Calculated properties

crystal & space group & system & experimental value & method & remark & result \\
\hline
GeHg₂O₄ & Fddd & H interstitial defect & - & r²SCAN+rVV10 with HSE06 band edges & - & donor ionization energy (0/+1) 0.04 eV \\
siliceous ferrierite (SiO2) & Immm & - & SiO2 (P42/mnm): optical gap 8.75 eV (single crystal, 290 K, optical absorption threshold); SiO2 (phase not stated): band gap 8.8 eV & HSE06 & - & computed lowest direct bandgap 7.48 eV; computed electronic band gap Eg with SOC included 7.48 eV \\
CuF₉Mn₂ & C2/m & - & - & r²SCAN+U & - & E_form -2.39 eV atom⁻¹ \\
Ca₅F₂₂Zr₃ & P2₁2₁2 & - & - & r2SCAN & - & shear modulus G 41 GPa; Young's modulus E 108 GPa \\
O₁₀Si₃SrY₂ & P1̄ & Zr incorporated on the Y sublattice, Wyck. 2i, x/a = 0.34, y/b = 0.24, z/c = 0.69 & - & r²SCAN with HSE06 band edges & - & E_ZPL (hole capture, initial charge 0) 5.49 eV; relaxation energy E_rel (hole capture, initial charge 0) 1.19 eV; mean energy of the phonons coupled to hole capture by a centre of charge 0 78 meV; Huang–Rhys factor S (lower bound, hole capture, q = 0) 15.2; classical NMP hole-capture barrier (initial charge state 0) 3.89 eV; vertical emission energy for radiative hole capture by the 0 state 4.30 eV \\
BaZn2F6 & C2/m & - & - & r2SCAN & - & Zn quadrupolar coupling constant CQ (absolute value) 11.7 MHz; position of the highest-frequency peak in the zinc NQR spectrum 3.24 MHz \\
C₁₂H₁₆N₂O & P1̄ & - & - & r²SCAN+rVV10 & - & formation energy relative to the convex hull 179 meV atom⁻¹; cohesive energy 4.70 eV atom⁻¹; mass per unit volume 1.27 g/cm^3 \\
HfO₆SrTe & P312 & - & - & r2SCAN & - & mass per unit volume 6.144 g/cm^3; mean NN distance 2.017 Å; a 5.371 Å; unit-cell parameter c 5.298 Å; avg. NN distance at the Hf site (6 neighbors) 2.079 Å \\
Al₂La₅Rh₃ & I2₁3 & - & - & r2SCAN & - & computed Eg 0.00 eV \\
Al(111) coating on rock salt-type MgO(001) & - & - & - & r²SCAN+rVV10 & this method failed a lab check: a work of adhesion's change between two substrates & W_sep 0.56 J m⁻²; min(W_sep, 2γ_metal) 0.56 J m⁻²; contact angle (CA) 117 ° \\
Cs2TlV3F12 & P-1 & - & - & r²SCAN+U & - & Nv at 300 K 5.3e+20 cm⁻³; E(VB) − E(VB−1) in the spin channel of the valence-band maximum 0.00 eV; energy spacing ΔE between the α- and β-spin valence-band tops 1.72 eV \\
CsGeI₆Ti & C2 & - & - & r²SCAN+U+rVV10 shifted to the HSE06 gap & - & computed E_onset − Eg 0.11 eV; energy at which direct absorption first reaches 10 per micrometre 3.02 eV; α_direct at λ = 589 nm 4.5 per μm; limiting efficiency of a 0.5-micrometre-thick solar cell based on the direct absorption spectrum 19.4 % \\
ordered ZnTe₀.₅Se₀.₅ & R3m & F incorporated on the Se sublattice, Δμ at the growth limit of lowest defect ΔHf & - & r²SCAN+rVV10 with HSE06 band edges & - & formation energy (EF = Eg/2) 1.39 eV \\
HfNiPd & I4mm & - & - & AM05 & - & electronic density of states near the Fermi level (within about 0.2 eV) 0.695 states/eV per atom; average Fermi velocity 3.769 10⁵ m/s \\
AlBaZn₂ & R3̄m & - & - & r2SCAN & - & E_form -0.23 eV atom⁻¹ \\
Mg₄Ni₃Pd & R3̄m & - & - & r2SCAN & - & mean atomic volume 14.2 Å³ per atom \\
CaO₈ThV₂ & I4̄m2 & - & - & r2SCAN & - & computed direct band gap with SOC 3.44 eV \\
chromic oxide (Cr₂O₃) & R3̄ & - & Cr2O3 (corundum, R-3c): ordered moment 2.76 μB (for Cr) & HSE06 & - & max. abs. magnetic moment per Cr atom (within atomic spheres) 2.46 μB \\
AuLa₈Zn₂ & C2/m & - & - & r2SCAN & - & avg. Bader charge (La) 0.66 e; avg. Bader charge (Au) -2.04 e; avg. Bader charge (Zn) -1.61 e \\
C₂₈H₁₆Cu₂F₈N₂O₁₀ & P1̄ & - & - & r²SCAN+rVV10 & - & magnetisation μ0M 0.036 T \\
Pt₃Ta₂V & Pmma & - & - & r2SCAN & - & Ta 5d orbital occupancy per atom 4.0; centroid of the occupied Ta 5d PDOS (EF = 0) -2.91 eV; V 3d orbital occupancy per atom 3.8; centroid of the occupied V 3d PDOS (EF = 0) -1.81 eV; Pt 5d orbital occupancy per atom 8.8; centroid of the occupied Pt 5d PDOS (EF = 0) -4.33 eV \\
Sr3LaMn2W2O12 & P1 & - & - & r²SCAN+U & - & E_form -2.83 eV atom⁻¹ \\
Ga₃InMg₃ & C2/m & - & - & r2SCAN & - & avg. Bader charge (Mg) 1.49 e; avg. Bader charge (In) -0.77 e; avg. Bader charge (Ga) -1.23 e \\
Fe₄TiV & F4̄3m & - & - & r2SCAN & - & real part of the dielectric function at 633 nm -6.4; ε2 at 633 nm 34 \\